First-principles data

lithium zinc orthophosphate (I4̄) (uniaxial [100] strain of -0.5%) was studied in DFT (PBEsol), where its cell volume per atom equals 11.8 Å^3/atom. In experiments on unstrained LiZnPO4 (Cc), the volume is 11.97 Å³/atom (diffraction). Within r²SCAN+rVV10, Cs2Ag2US4 (C2/m) is found to have a cell volume per atom of 26.8 Å^3/atom. Within r²SCAN+rVV10, C₂H₈Co₃O₁₀S₂ (P2₁/c) is found to have a cell volume per atom of 9.2 Å^3/atom. As measured, it has a volume of 9.55 Å³/atom (298 K, diffraction). Within r²SCAN+rVV10, Na₆ZnBr₈ (Fm3̄m) is found to have a cell volume per atom of 26.6 Å^3/atom. ZrGeTeSe₃ (Cmc2₁) was studied in r²SCAN+rVV10, where its cell volume per atom equals 25.5 Å^3/atom. Zr3InN (Pmmm) was studied in r2SCAN meta-GGA, where its cell volume per atom equals 18.7 Å^3/atom. Cs₂Mg(SCN)₄·2H₂O (C2/c) was studied in r²SCAN+rVV10, where its cell volume per atom equals 17.1 Å^3/atom. Within r2SCAN meta-GGA, Au8Al2Ge (C2/m) is found to have a cell volume per atom of 17.3 Å^3/atom. CaIn₂O₂ (P3̄m1) (without spin polarization) was studied in r2SCAN meta-GGA, where its cell volume per atom equals 18.1 Å^3/atom. CsGeAsCl₆ (P312) was studied in r²SCAN+rVV10, where its cell volume per atom equals 33.0 Å^3/atom. Within r²SCAN+D3(BJ)+SOC, CdHgZn₂Se₄ (P3m1) is found to have a cell volume per atom of 25.4 Å^3/atom. Within r2SCAN meta-GGA, SrCuAuGe2 (I-4m2) is found to have a cell volume per atom of 20.0 Å^3/atom. Within r2SCAN meta-GGA, Ca₂Ni₆SiP (R3̄m) is found to have a cell volume per atom of 15.3 Å^3/atom. Within r²SCAN+rVV10, KLiTlBi (R3m) is found to have a cell volume per atom of 32.7 Å^3/atom. tetragonal platinous sulfide (uniaxial [100] strain of -1%) was studied in DFT (PBEsol), where its cell volume per atom equals 18.2 Å^3/atom. Experiment gives unstrained PtS (P42/mmc) a volume of 18.36 Å³/atom (diffraction). Hf₃SiO₈ (I4̄2m) was studied in r2SCAN meta-GGA, where its cell volume per atom equals 10.6 Å^3/atom. Ba₂Co₃Rh₃Pb₄ (P6/mmm) (1/1 superlattice) was studied in DFT (PBEsol), where its cell volume per atom equals 20.6 Å^3/atom. Within DFT (PBEsol), Li₄ZrS₄ (I4̄2m) is found to have a cell volume per atom of 21.4 Å^3/atom. Within r²SCAN+rVV10, Cu₃VTe₃Se (R3m) is found to have a cell volume per atom of 24.0 Å^3/atom. Within EAM (force field), Co₄Ag₃ (R3̄m) is found to have a cell volume per atom of 13.9 Å^3/atom. Within r2SCAN meta-GGA, Cr₂ZnGe (P4/mmm) is found to have a cell volume per atom of 14.8 Å^3/atom. CrSeS (P3̄m1) was studied in r²SCAN+rVV10, where its cell volume per atom equals 18.7 Å^3/atom. Ag₂TlBiCl₆ (R3) was studied in r2SCAN meta-GGA, where its cell volume per atom equals 28.4 Å^3/atom. Sn3SeTeS (C2) was studied in r2SCAN meta-GGA (remark: doubtful: the cells may differ in a second way, such as a distortion that only some of them made, so their differences needn't come from the stated change), where its cell volume per atom equals 28.7 Å^3/atom. Within r2SCAN meta-GGA, Na₂CaNpO₄ (P2/m) is found to have a cell volume per atom of 14.1 Å^3/atom. AgCuCdSnSeS₃ (P1) (+1.5% biaxial strain parallel to (010)) was studied in PET-MAD-S 1.6 (machine-learned potential), where its cell volume per atom equals 23.8 Å^3/atom. La2NiAlO6 (R-3) (spins alternating (0001) planes) was studied in DFT (PBEsol), where its cell volume per atom equals 10.9 Å^3/atom. Within HSE06 hybrid DFT, Ca₃MgRh₄N₄ (I4/mmm) is found to have a cell volume per atom of 15.3 Å^3/atom. Ca₂Co₂BC (Imma) was studied in DFT (PBEsol), where its cell volume per atom equals 15.8 Å^3/atom. VNbCN (R3̄m) was studied in DFT (PBEsol), where its cell volume per atom equals 9.8 Å^3/atom. Within r2SCAN meta-GGA, rocksalt silver monochloride is found to have a cell volume per atom of 21.3 Å^3/atom. In experiments on it, the volume is 21.33 Å³/atom (diffraction). La2Cu3Zn (Fmmm) was studied in r2SCAN meta-GGA, where its cell volume per atom equals 21.2 Å^3/atom.